| formula | space group | system | theory | remark | result | measured |
|---|---|---|---|---|---|---|
| V4Cr2C3S3 | C2/c | - | hybrid DFT (HSE06) | - | computed minimum direct band gap 1.24 eV | - |
| Cd5STe4 | I-4 | shear strain of +3.38% between the [001] and [110] directions | DFT-PBEsol | - | energy difference ΔE with respect to the unstrained lattice 2.363 meV/atom; shear stress τ 0.702 GPa | - |
| AuBaIn2Sn | Imm2 | - | DFT (r2SCAN) | - | imaginary dielectric function ε_2 (interband only) at 0.5 eV 73; imaginary dielectric function ε_2 (interband only) at 0.75 eV 39; imaginary dielectric function ε_2 (interband only) at 1 eV 27; imaginary dielectric function ε_2 (interband only) at 1.25 eV 27; imaginary dielectric function ε_2 (interband only) at 1.5 eV 20; imaginary dielectric function ε_2 (interband only) at 2 eV 17 | - |
| Be2Cl6LiTl | C2/c | - | r2SCAN+rVV10 | - | average net Bader charge per Li atom 0.91 e; average net Bader charge per Tl atom 0.79 e; average net Bader charge per Be atom 1.72 e; average net Bader charge per Cl atom -0.86 e | - |
| BaAl2O4 (barium aluminum oxide) | P2_12_12_1 | - | DFT (r2SCAN) | - | first-order pressure coefficient of the electronic gap 36.0 meV/GPa; computed volume deformation potential of the band gap a_V -3.38 eV; computed hydrostatic deformation potential of the lowest direct gap (dE/d ln V) -3.48 eV; hydrostatic bulk modulus 93.8 GPa | - |
| CCuRuY2 | P4/mmm | - | DFT (r2SCAN) | - | Fermi-level density of states 0.44 per eV per atom | - |
| Lu6O12W | R-3 | chlorine substituting for oxygen (ClO), 18f (0.03, 0.18, 0.89) | hybrid DFT (HSE06) | - | charge-state transition level (+/0) referenced to the VBM 3.40 eV; donor ionization energy (+/0) 0.92 eV | - |
| anorthite (CaAl2Si2O8) | P-1 | Mg on Al's site, site 2i at 0.02 0.78 0.56 | r2SCAN with HSE06 band edges | further charges may be stable | E_ZPL (electron capture, initial charge 0) 4.61 eV; relaxation energy for electron capture in charge state 0 1.71 eV; average phonon energy ⟨ħω⟩ for electron trapping at a defect of charge 0 72 meV; lower-bound Huang-Rhys factor for capture of an electron by the defect with charge 0 23.9; classical nonradiative multiphonon (NMP) barrier for electron capture in charge state 0 1.23 eV; luminescence peak if a centre of charge 0 captures an electron radiatively 2.90 eV | - |
| At3Mo | P6_3/mcm | - | hybrid DFT (HSE06) | - | computed minimum direct band gap 2.13 eV | - |
| CaCuFeGe2 | I-4m2 | - | DFT (LDA) | not the ground state | mean density of states in a window of roughly ±0.2 eV centred on E_F 0.754 states/eV per atom; spin polarization near the Fermi level -28.77 %; largest atomic spin magnetic moment 1.692 Bohr magnetons | - |
| In2PdPtTi2 | P-6m2 | - | MACE-MPA-0 (machine-learned potential) | - | V/N 17.5 A^3/atom | - |
| B2Mo2V | Cmmm | - | DFT (r2SCAN) | - | EFG V_zz (V) -0.71 ×10²¹ V/m²; asymmetry parameter of the electric field gradient at V 0.41; magnitude of C_Q(V) 0.888 MHz; highest nuclear quadrupole resonance frequency of vanadium 0.187 MHz; EFG V_zz (Mo) 1.54 ×10²¹ V/m²; asymmetry parameter of the electric field gradient at Mo 0.31 | - |
| BaO7Si2Zn2 | Cmcm | p-type conduction | HSE06+SOC | - | maximum power factor per unit relaxation time (PF/τ) at 300 K 7.1 ×10¹⁰ W/(m K² s); maximum power factor per unit relaxation time (PF/τ) at 600 K 11 ×10¹⁰ W/(m K² s); maximum power factor per unit relaxation time (PF/τ) at 900 K 14 ×10¹⁰ W/(m K² s) | - |
| Cu5Pd | C2/m | - | DFT (r2SCAN) | - | reflectivity (450 nm) 56 %; reflectivity (550 nm) 63 %; reflectivity (633 nm) 68 %; reflectivity (650 nm) 68 % | - |
| Ti4NbBi4 | I4/m | - | DFT (r2SCAN) | - | occupation n_6p per Bi atom 3.6; occupied Bi 6p band centre relative to E_F -2.70 eV | - |
| Ir2AgB2 | I4/mmm | - | DFT (r2SCAN) | - | E_f -0.11 eV atom⁻¹ | - |
| Ag2CuInSe4 | I-42m | - | DFT (r2SCAN) | - | V/N 22.9 A^3/atom | - |
| F6In2RbY | R3 | at 1.5 gigapascals | DFT-PBEsol | without LO-TO splitting | highest optical phonon frequency at Γ 450 1/cm | - |
| EuO7P2Rb2 | C2/c | - | DFT (r2SCAN) | - | VB1–VB2 splitting in the spin channel of the VBM 0.00 eV | - |
| CCoGaMn2 | P4/mmm | - | DFT (r2SCAN) | - | ε_1 at 633 nm 0.00; imaginary part of the dielectric constant at a wavelength of 633 nm 12 | - |
| Br2Se2V | P-1 | - | r2SCAN+rVV10 | - | monolayer thickness between outermost atomic centers 4.05 Å; bulk interlayer spacing 6.49 Å; min. interlayer contact length 3.62 Å | - |
| S5Zr | Cmcm | - | rev-vdW-DF2 | - | E_f -0.75 eV atom⁻¹ | - |
| ScTaO4 (scandium orthotantalate) | Pnc2 | zirconium substituting for scandium (ZrSc) | r2SCAN with HSE06 band edges | further charges may be stable | zero-phonon energy for hole capture at a centre of charge 0 4.72 eV; lattice relaxation energy for hole capture by the 0 charge state 0.77 eV; mean phonon energy E_ph for capture of a hole by the 0 charge state 83 meV; lower limit of the Huang-Rhys parameter for hole capture at q = 0 9.3; classical activation barrier to radiationless hole capture at a centre of charge 0 5.10 eV; free-to-bound emission peak (radiative hole capture, initial q = 0) 3.96 eV | - |
| C6H4ClN3 | Fdd2 | - | rVV10 | - | length of lattice vector a 14.24 Å; cell length b 22.22 Å; lattice parameter c 7.929 Å; density 1.627 g/cm^3; ⟨d_NN⟩ 1.228 Å | a = 14.264, b = 22.802, c = 8.226 Å (293 K, diffraction, on the paper's own axes) |